With r2SCAN, at 300 K with vibrations, we obtain for alpha-terbium metaborate a volume at 300 K with vibrations by r2SCAN of 9.72 Å³ per atom. When it is measured, the volume is 9.72 Å³/atom (293 K, diffraction).